Simulation summary

calcium sulphate in I-4, #82 / HSE06 / E_f: -2.18 eV per atom [lab value: CaSO4 (Cmcm): formation enthalpy = -1434.1 kJ/mol, or -2.4773 eV/atom (298 K, insoluble form)]
Tc2CdTe3 in I-4m2, #119 / r2SCAN+rVV10 / E_f: 0.34 eV per atom
C14 Ir2Mg / r2SCAN / E_f: -0.32 eV per atom
BiKP2O7 in P1, #1 / r2SCAN / E_f: -2.23 eV per atom
TiZr2C3 in I4/mmm, #139 / PBEsol / E_f: -0.85 eV per atom
BiLi2Na in Fm-3m, #225 / PET-OMat-S (machine-learned potential) / E_f: -0.48 eV per atom
KBC4N4 in I41/a, #88 / r2SCAN+rVV10 / E_f: -0.03 eV per atom
Ca2PbS3 in P-3m1 / r2SCAN / E_f: -1.85 eV per atom
In2ZrBr6 in P4/mnc / r2SCAN+rVV10 / E_f: -1.24 eV per atom
BH3 in Pm-3m / PET-OMat-S (machine-learned potential) / E_f: 0.39 eV per atom
La2PtSi2 in Cmcm / r2SCAN / E_f: -1.03 eV per atom
In2SnBr6 in R3 / r2SCAN+rVV10 / E_f: -0.87 eV per atom
Ag2TeBr6 in P-31m, #162 / r2SCAN+rVV10 / E_f: -0.41 eV per atom
Th2TcN3 in Immm / r2SCAN / E_f: -1.47 eV per atom
lithium nickelate in I41/a, #88 / r2SCAN+U / E_f: -1.51 eV per atom [lab value: LiNiO2 (R-3m): formation enthalpy = -593.2 kJ/mol (powder, 298 K, high-temperature oxide melt drop solution calorimetry)]
NbMoHf2N4 in I-4m2, #119 / r2SCAN+rVV10+SOC (remark: doubtful: it includes the strain energy of another functional's geometry) / E_f: -1.36 eV per atom